We ran PBE0@PBE on BaMg₂Sb₂ (P3̄m1, No. 164) and found that its calculated energy band gap is 2.0 eV.
We ran DFT (LDA) on GdScSi4 (I-4m2) and found that its calculated energy band gap is 0.0 eV.
We ran HSE06@PBE on GaAl₂As₃ (I4̄m2, No. 119) and found that its calculated energy band gap is 2.0 eV.
Measurements on CaPd3O4 (Pm-3n) find a band gap of 0.25 eV (cubic NaPt3O4-type, ceramic, transport measurements). When CaPd3O4 (Pm-3n) is calculated with DFT (r2SCAN), the calculated energy band gap is 0.0 eV.
In experiments on unstrained NaBr (Fm-3m), the band gap is 7.1 eV. We ran hybrid DFT (HSE06) on rock-salt NaBr (biaxial ε_∥ = -1%, (110) plane) and found that its calculated energy band gap is 5.3 eV.
As measured, unstrained ZnS (2H, P63mc) has a band gap of 3.91 eV (2 K, gap at Gamma). When wurtzite ZnS (biaxial ε_∥ = +1.5%, (0001) plane) is calculated with DFT (LDA), the calculated energy band gap is 2.0 eV.
Experimentally, Sr2SiS4 (P21/m) has an optical gap of 4.35 eV (roughly, the onset of absorption, at an unstated temperature, by diffuse reflectance, on a powder). When Sr₂SiS₄ (P2₁, No. 4) is calculated with hybrid DFT (HSE06), the calculated energy band gap is 4.0 eV.
We ran DFT-PBE on lacunar spinel Mo₄GaSe₈ (biaxial ε_∥ = -0.8%, (001) plane) and found that its calculated energy band gap is 0.0 eV.